[r²SCAN+U] W₅O₁₉P₂ (space group P2₁/c, #14): V/N = 13.8 Å³ per atom; vs measured: W5O19P2 (P21): volume 13.65 Å³/atom (diffraction)